HSE06 hybrid DFT gives strontium disulfide (SrS$_2$) [I4/mcm] (at 1.5 GPa) a calculated E$_{gap}$ of 2.36 eV. Experiment gives SrS2 (C2/c) a band gap of 2.47 eV (nanostructure, diffuse reflectance).

MGGAC predicts that rock-salt hafnium carbide [Fm$\bar{3}$m] has a density of states within about 0.4 eV of the Fermi energy of 0.110 states/eV per atom.

HSE06 hybrid DFT predicts that Ge on Si's site next to O on N's site in beta-Si3N4 [P63/m] (remark: the host may rearrange around Ge_Si–O_N(-3); some electrons of Ge_Si–O_N(-3) may be the host's own; the host may rearrange around O_N(-1)) has a complex binding energy for Ge$_{\mathrm{Si}}^{-2}$ + O$_{\mathrm{N}}^{-1}$ -> (Ge$_{\mathrm{Si}}$–O$_{\mathrm{N}}$)$^{-3}$ (positive means attraction) of 0.23 eV.

r2SCAN meta-GGA gives a neutral Pd-on-Bi antisite (4-fold site) in Sr$_2$Pd$_4$GeBi$_3$ [P$\bar{4}$m2] (30-atom cell) an average outward displacement of the defect's nearest neighbors of -0.080 Å and a maximum host-atom displacement of 0.147 Å.

r2SCAN meta-GGA gives Sn$_2$Ga$_2$Ti$_5$ [P2$_1$/c] a spin contribution to the total magnetic moment with SOC of 1.82 μB per formula unit.

r2SCAN meta-GGA predicts that Sn$_2$NpLi$_3$S$_6$ [C2/m] has a density of states at the Fermi level with spin-orbit coupling of 0.32 per eV per atom.

r2SCAN+rVV10 gives Hf$_8$MnTe$_6$ [Pmmn] a shortest Mn–Hf distance of 2.66 Å and a shortest Hf–Te distance of 2.85 Å.

r2SCAN meta-GGA gives orthorhombic cadmium sulfate (CdSO4) [Cmcm] (temperature: 300 K) a median v$_g$ of heat-carrying phonons along the direction of lowest κ of 1.8 km s⁻¹ and a median τ of heat-carrying phonons along the direction of lowest κ of 5.6 ps.

r2SCAN meta-GGA predicts that AlNi$_2$Er$_2$ [Immm] has a plasma energy ħω_p of 4.01 eV, a root-mean-square Fermi velocity of 4.55 ×10⁵ m/s, a resistivity–mean free path product (ρλ) of 14.8 ×10⁻¹⁶ Ω m², a min. plasma freq. of 2.70 eV, a highest plasma frequency ω$_p$ in any direction of 5.15 eV and a ρλ along the most favorable axis of 10.3 ×10⁻¹⁶ Ω m².

DFT (PBEsol) predicts that Sn$_2$Sc [Cmcm] has a lowest zone-centre optic mode frequency (negative when imaginary) of 60.32 1/cm.

r2SCAN meta-GGA gives NbSr$_6$O$_8$ [Fm$\bar{3}$m] a size of the Nb NMR quadrupolar coupling C$_Q$ of 34.4 MHz and a highest Nb NQR frequency of 5.73 MHz.

r2SCAN+U+rVV10 predicts that cesium hexachlorotungstate(V) (CsWCl$_6$) [C2/c] has a critical temperature for antiferromagnetic order of 2.1 K, a magnetic transition temperature (MFA) of 3.0 K, an asymptotic Curie temperature of -0.85 K, an energy span of the magnon dispersion of 3.0 meV, a maximum spin-wave velocity of 0.90 km s⁻¹ and a spin-wave velocity along the slowest direction of 0.49 km s⁻¹. Experimentally, CsWCl6 (phase not stated) has a Néel temperature of 105 K.